1. tetragonal Pb4ZnS5 (No. 79): PBEsol volume 24 Å³/atom
2. hexagonal Sc3RuGa2Al3 (No. 189): PBEsol volume 17 Å³/atom
3. tetragonal Y3PdZn2 (No. 123), +1.2% strain applied along the [001] axis: r2SCAN volume 22 Å³/atom
4. orthorhombic AgTlSe (No. 62), -1.6% (010) biaxial strain: PBEsol volume 23 Å³/atom [lab value: unstrained AgTlSe (Pnma): volume = 25.11 Å³/atom (diffraction)]
5. ZrNbAl4 (F-43m): PBEsol volume 16 Å³/atom
6. orthorhombic MgSnO2 (No. 25): LDA volume 16 Å³/atom
7. tetragonal Na2BaSiSe4 (No. 121): PBEsol volume 27 Å³/atom
8. monoclinic YGe2 (No. 12): PBEsol volume 21 Å³/atom
9. Zr3Ti3Sn2Si (P-62m): HISS+SOC volume 20 Å³/atom
10. monoclinic Fe2Pd8Au (No. 12): r2SCAN volume 15 Å³/atom
11. triclinic Zn2HgTe3 (No. 1): HSE06 volume 28 Å³/atom
12. monoclinic Na3Ac2PuTe6 (No. 12): r2SCAN+rVV10 volume 35 Å³/atom
13. tetragonal Ba2MgCu3Sb4 (No. 115): PET-OMAD-S (machine-learned potential) volume 24 Å³/atom
14. cubic MgYAu2 (No. 225): r2SCAN volume 20 Å³/atom
15. tetragonal Sc4ZrNi5 (No. 123): r2SCAN volume 16 Å³/atom
16. CuIn4 (Pm-3m): SOGGA volume 25 Å³/atom
17. orthorhombic molybdenum tribromide (MoBr3) (No. 59): revPBE+D3 volume 27 Å³/atom [lab value: volume = 28.53 Å³/atom (diffraction)]
18. tetragonal SnSe3 (No. 129): LDA+SOC (remark: doubtful: it relaxed to a cell whose proportions differ from the given one's by over 8%) volume 23 Å³/atom
19. Co6In2CN (Fm-3m): SOGGA volume 11 Å³/atom
20. tetragonal Th2Pt3CuAl4 (No. 115): r2SCAN volume 19 Å³/atom
21. trigonal SrCa2S3 (No. 164): PET-OMat-S+D3(BJ) (machine-learned potential) volume 24 Å³/atom
22. Ni0.75As1.25Se3 (No. 14), random solid solution: r2SCAN+rVV10 (remark: The cell didn't keep the structure that is given, since its atoms moved up to 1.1 Å from their sites and it was strained by 7%, so its values are those of a distorted form) volume 24 Å³/atom
23. orthorhombic Rb2CeF6 (No. 63), non-spin-polarized: r2SCAN volume 17 Å³/atom
24. rhombohedral ordered SbIn0.5Ga0.5S3 (No. 146): HSE06 volume 24 Å³/atom